DFT results

DFT (r2SCAN) predicts that Ba2Sr3Ga2 (C2/m) (remark: metallic, and in good metals electrons carry most of the heat) has a bulk/shear modulus ratio of 1.94, a speed of longitudinal sound waves of 2.63 km s⁻¹, a S-wave velocity VS of 1.45 km s⁻¹, a Debye sound velocity vD of 1.62 km s⁻¹, a θD of 137 K and a minimum phonon thermal conductivity of 0.25 W/(m K).

DFT (r2SCAN) gives the yttrium chromium oxide Y₂CrO₆ (#15) a bulk/shear modulus ratio of 3.42, a speed of longitudinal sound waves of 5.98 km s⁻¹, a S-wave velocity VS of 2.74 km s⁻¹, a Debye sound velocity vD of 3.09 km s⁻¹, a θD of 399 K and a minimum phonon thermal conductivity of 1.2 W/(m K).

r²SCAN+rVV10 predicts that ordered LiIn₀.₅Ga₀.₅Te₂ (#82) has a bulk/shear modulus ratio of 2.31, a speed of longitudinal sound waves of 3.14 km s⁻¹, a S-wave velocity VS of 1.64 km s⁻¹, a Debye sound velocity vD of 1.84 km s⁻¹, a θD of 174 K and a minimum phonon thermal conductivity of 0.36 W/(m K).

r²SCAN+rVV10 predicts that EuI2 (Pnma) has a bulk/shear modulus ratio of 1.96, a speed of longitudinal sound waves of 2.49 km s⁻¹, a S-wave velocity VS of 1.37 km s⁻¹, a Debye sound velocity vD of 1.53 km s⁻¹, a θD of 132 K and a minimum phonon thermal conductivity of 0.25 W/(m K).

DFT (r2SCAN) gives the platinum antimonide Pt₃Sb₂ (#72) (remark: metallic, and in good metals electrons carry most of the heat) a bulk/shear modulus ratio of 5.88, a speed of longitudinal sound waves of 3.59 km s⁻¹, a S-wave velocity VS of 1.34 km s⁻¹, a Debye sound velocity vD of 1.52 km s⁻¹, a θD of 168 K and a minimum phonon thermal conductivity of 0.48 W/(m K).

DFT (r2SCAN) predicts that Fe2AlSi (Pm-3m) (remark: metallic, and in good metals electrons carry most of the heat) has a bulk/shear modulus ratio of 1.67, a speed of longitudinal sound waves of 8.09 km s⁻¹, a S-wave velocity VS of 4.67 km s⁻¹, a Debye sound velocity vD of 5.18 km s⁻¹, a θD of 699 K and a minimum phonon thermal conductivity of 2.0 W/(m K).

DFT (r2SCAN) predicts that ordered YPt₂Ge₀.₅Si₁.₅ (#115) (remark: metallic, and in good metals electrons carry most of the heat) has a bulk/shear modulus ratio of 3.90, a speed of longitudinal sound waves of 4.53 km s⁻¹, a S-wave velocity VS of 1.98 km s⁻¹, a Debye sound velocity vD of 2.24 km s⁻¹, a θD of 257 K and a minimum phonon thermal conductivity of 0.70 W/(m K).

DFT (r2SCAN) gives ZrZnAl (Imma) (remark: metallic, and in good metals electrons carry most of the heat) a bulk/shear modulus ratio of 1.38, a speed of longitudinal sound waves of 6.23 km s⁻¹, a S-wave velocity VS of 3.78 km s⁻¹, a Debye sound velocity vD of 4.18 km s⁻¹, a θD of 483 K and a minimum phonon thermal conductivity of 1.2 W/(m K).

r²SCAN+U gives the bismuth chromium tin oxide BiCrSnO₆ (#102) a bulk/shear modulus ratio of 2.08, a speed of longitudinal sound waves of 6.53 km s⁻¹, a S-wave velocity VS of 3.54 km s⁻¹, a Debye sound velocity vD of 3.95 km s⁻¹, a θD of 514 K and a minimum phonon thermal conductivity of 1.5 W/(m K).

DFT (r2SCAN) predicts that the lanthanum scandium selenide LaSc₃Se₆ (#11) has a bulk/shear modulus ratio of 2.07, a speed of longitudinal sound waves of 4.64 km s⁻¹, a S-wave velocity VS of 2.52 km s⁻¹, a Debye sound velocity vD of 2.81 km s⁻¹, a θD of 289 K and a minimum phonon thermal conductivity of 0.64 W/(m K).

r²SCAN+rVV10 gives calcium phosphinate (#15) a bulk/shear modulus ratio of 2.36, a speed of longitudinal sound waves of 4.02 km s⁻¹, a S-wave velocity VS of 2.09 km s⁻¹, a Debye sound velocity vD of 2.34 km s⁻¹, a θD of 303 K and a minimum phonon thermal conductivity of 0.86 W/(m K).

DFT (r2SCAN) predicts that the palladium copper antimonide Pd₅CuSb (#123) (remark: metallic, and in good metals electrons carry most of the heat) has a bulk/shear modulus ratio of 3.41, a speed of longitudinal sound waves of 4.52 km s⁻¹, a S-wave velocity VS of 2.08 km s⁻¹, a Debye sound velocity vD of 2.34 km s⁻¹, a θD of 275 K and a minimum phonon thermal conductivity of 0.75 W/(m K).

DFT (r2SCAN) gives CaZnGaAl₂ intermetallic (#107) (remark: metallic, and in good metals electrons carry most of the heat) a bulk/shear modulus ratio of 1.21, a speed of longitudinal sound waves of 6.08 km s⁻¹, a S-wave velocity VS of 3.81 km s⁻¹, a Debye sound velocity vD of 4.20 km s⁻¹, a θD of 467 K and a minimum phonon thermal conductivity of 1.1 W/(m K).

DFT (r2SCAN) predicts that Sc6Pt5Ge (P2/m) (remark: metallic, and in good metals electrons carry most of the heat) has a bulk/shear modulus ratio of 4.03, a speed of longitudinal sound waves of 4.19 km s⁻¹, a S-wave velocity VS of 1.81 km s⁻¹, a Debye sound velocity vD of 2.05 km s⁻¹, a θD of 233 K and a minimum phonon thermal conductivity of 0.64 W/(m K).

DFT (r2SCAN) predicts that La1 N1 O1 Sr1 (#123) has a bulk/shear modulus ratio of 1.69, a speed of longitudinal sound waves of 5.82 km s⁻¹, a S-wave velocity VS of 3.35 km s⁻¹, a Debye sound velocity vD of 3.72 km s⁻¹, a θD of 422 K and a minimum phonon thermal conductivity of 1.0 W/(m K).

DFT (r2SCAN) gives RbHS2O7 (P21/c) a bulk/shear modulus ratio of 1.99, a speed of longitudinal sound waves of 2.94 km s⁻¹, a S-wave velocity VS of 1.61 km s⁻¹, a Debye sound velocity vD of 1.80 km s⁻¹, a θD of 217 K and a minimum phonon thermal conductivity of 0.57 W/(m K).

r²SCAN+rVV10 gives CsMnBi intermetallic (#129) a bulk/shear modulus ratio of 1.76, a speed of longitudinal sound waves of 2.39 km s⁻¹, a S-wave velocity VS of 1.36 km s⁻¹, a Debye sound velocity vD of 1.51 km s⁻¹, a θD of 137 K and a minimum phonon thermal conductivity of 0.26 W/(m K).

DFT (r2SCAN) gives Ti₆TaAl₅ intermetallic (#65) (remark: metallic, and in good metals electrons carry most of the heat) a bulk/shear modulus ratio of 2.66, a speed of longitudinal sound waves of 6.11 km s⁻¹, a S-wave velocity VS of 3.06 km s⁻¹, a Debye sound velocity vD of 3.43 km s⁻¹, a θD of 403 K and a minimum phonon thermal conductivity of 1.1 W/(m K).

DFT (r2SCAN) gives the hafnium chromium silicide Hf₆CrSi₂ (#189) (remark: metallic, and in good metals electrons carry most of the heat) a bulk/shear modulus ratio of 1.81, a speed of longitudinal sound waves of 4.32 km s⁻¹, a S-wave velocity VS of 2.43 km s⁻¹, a Debye sound velocity vD of 2.71 km s⁻¹, a θD of 302 K and a minimum phonon thermal conductivity of 0.72 W/(m K).

Experimentally, LaCrGe3 (P63/mmc) has a Debye temperature of 253 K (polycrystal, calorimetric, relaxation calorimetry). DFT (r2SCAN) gives the lanthanum chromium germanide LaCrGe₃ (#194) (remark: metallic, and in good metals electrons carry most of the heat) a bulk/shear modulus ratio of 1.38, a speed of longitudinal sound waves of 4.72 km s⁻¹, a S-wave velocity VS of 2.86 km s⁻¹, a Debye sound velocity vD of 3.17 km s⁻¹, a θD of 348 K and a minimum phonon thermal conductivity of 0.79 W/(m K).

r²SCAN+U gives the titanium oxide Ti₅O₉ (#1) a bulk/shear modulus ratio of 2.25, a speed of longitudinal sound waves of 8.49 km s⁻¹, a S-wave velocity VS of 4.48 km s⁻¹, a Debye sound velocity vD of 5.01 km s⁻¹, a θD of 677 K and a minimum phonon thermal conductivity of 2.0 W/(m K).

DFT (r2SCAN) predicts that YZrPt₂ intermetallic (#38) (remark: metallic, and in good metals electrons carry most of the heat) has a bulk/shear modulus ratio of 3.92, a speed of longitudinal sound waves of 4.03 km s⁻¹, a S-wave velocity VS of 1.76 km s⁻¹, a Debye sound velocity vD of 1.98 km s⁻¹, a θD of 216 K and a minimum phonon thermal conductivity of 0.56 W/(m K).

DFT (r2SCAN) predicts that Cd1 O6 Sb2 (#162) has a bulk/shear modulus ratio of 2.36, a speed of longitudinal sound waves of 5.57 km s⁻¹, a S-wave velocity VS of 2.89 km s⁻¹, a Debye sound velocity vD of 3.24 km s⁻¹, a θD of 412 K and a minimum phonon thermal conductivity of 1.2 W/(m K).

DFT (r2SCAN) predicts that La₂MgAg intermetallic (#123) (remark: metallic, and in good metals electrons carry most of the heat) has a bulk/shear modulus ratio of 2.49, a speed of longitudinal sound waves of 3.34 km s⁻¹, a S-wave velocity VS of 1.71 km s⁻¹, a Debye sound velocity vD of 1.92 km s⁻¹, a θD of 185 K and a minimum phonon thermal conductivity of 0.39 W/(m K).

DFT (r2SCAN) predicts that K3 O9 S3 Sb7 (#173) has a bulk/shear modulus ratio of 2.18, a speed of longitudinal sound waves of 3.46 km s⁻¹, a S-wave velocity VS of 1.85 km s⁻¹, a Debye sound velocity vD of 2.06 km s⁻¹, a θD of 216 K and a minimum phonon thermal conductivity of 0.49 W/(m K).

In experiments on SnS (Pnma), the longitudinal speed of sound is 3715 m/s (ultrasonic pulse echo) and the transverse speed of sound is 1701 m/s (ultrasonic pulse echo). In experiments on SnS (orthorhombic layer, Pnma), the Debye temperature is 300 K (calorimetric, three-dimensional Debye fit over narrow temperature range). r²SCAN+rVV10 predicts that tin(II) sulfide (#36) has a bulk/shear modulus ratio of 1.41, a speed of longitudinal sound waves of 3.36 km s⁻¹, a S-wave velocity VS of 2.03 km s⁻¹, a Debye sound velocity vD of 2.24 km s⁻¹, a θD of 230 K and a minimum phonon thermal conductivity of 0.49 W/(m K).

DFT (r2SCAN) gives Ca2Pd4Ge3Si (P-4m2) (remark: metallic, and in good metals electrons carry most of the heat) a bulk/shear modulus ratio of 3.60, a speed of longitudinal sound waves of 4.53 km s⁻¹, a S-wave velocity VS of 2.04 km s⁻¹, a Debye sound velocity vD of 2.30 km s⁻¹, a θD of 259 K and a minimum phonon thermal conductivity of 0.69 W/(m K).

DFT (r2SCAN) predicts that ScTiN (Pnma) (remark: metallic, and in good metals electrons carry most of the heat) has a bulk/shear modulus ratio of 2.72, a speed of longitudinal sound waves of 6.82 km s⁻¹, a S-wave velocity VS of 3.38 km s⁻¹, a Debye sound velocity vD of 3.80 km s⁻¹, a θD of 466 K and a minimum phonon thermal conductivity of 1.3 W/(m K).

DFT (r2SCAN) predicts that Ti3Zn2In2 (Cmmm) (remark: metallic, and in good metals electrons carry most of the heat) has a bulk/shear modulus ratio of 1.53, a speed of longitudinal sound waves of 5.29 km s⁻¹, a S-wave velocity VS of 3.13 km s⁻¹, a Debye sound velocity vD of 3.46 km s⁻¹, a θD of 398 K and a minimum phonon thermal conductivity of 0.96 W/(m K).

DFT (r2SCAN) gives ordered Cd₀.₂Zn₀.₈Se (#119) a bulk/shear modulus ratio of 2.41, a speed of longitudinal sound waves of 4.25 km s⁻¹, a S-wave velocity VS of 2.20 km s⁻¹, a Debye sound velocity vD of 2.46 km s⁻¹, a θD of 254 K and a minimum phonon thermal conductivity of 0.58 W/(m K).

r²SCAN+U gives Ba3Fe2O5Br2 (I213) a bulk/shear modulus ratio of 2.89, a speed of longitudinal sound waves of 4.48 km s⁻¹, a S-wave velocity VS of 2.18 km s⁻¹, a Debye sound velocity vD of 2.45 km s⁻¹, a θD of 262 K and a minimum phonon thermal conductivity of 0.64 W/(m K).

r²SCAN+rVV10 predicts that Nb2 S4 Se2 Ti1 (#160) (remark: metallic, and in good metals electrons carry most of the heat) has a bulk/shear modulus ratio of 1.94, a speed of longitudinal sound waves of 4.16 km s⁻¹, a S-wave velocity VS of 2.30 km s⁻¹, a Debye sound velocity vD of 2.56 km s⁻¹, a θD of 278 K and a minimum phonon thermal conductivity of 0.65 W/(m K).